compound; space group; case; theory; remark; result; expt.
K3Pu2O5F2; P-1; -; r2SCAN+U; -; "mean Bader charge (K) 0.87 e; mean Bader charge (Pu) 2.55 e; mean Bader charge (O) -1.21 e; mean Bader charge (F) -0.82 e"; -
B (boron); Pnnm; -; HSE; -; calculated least direct gap 2.39 eV; band gap 2.1 eV (near-infrared and optical absorption edge)
Nb4N5; I4/m; dilute Mg(Nb) defect; r²SCAN; with a chemical potential of -2.73 eV for the replaced atom; heat of solution from its element -2.17 eV; -
Cs2B12Br12; R-3; -; r2SCAN+rVV10; -; "energy above hull 0.0 meV/atom; cohesive energy 4.42 eV/atom; density 3.47 g/cm³"; -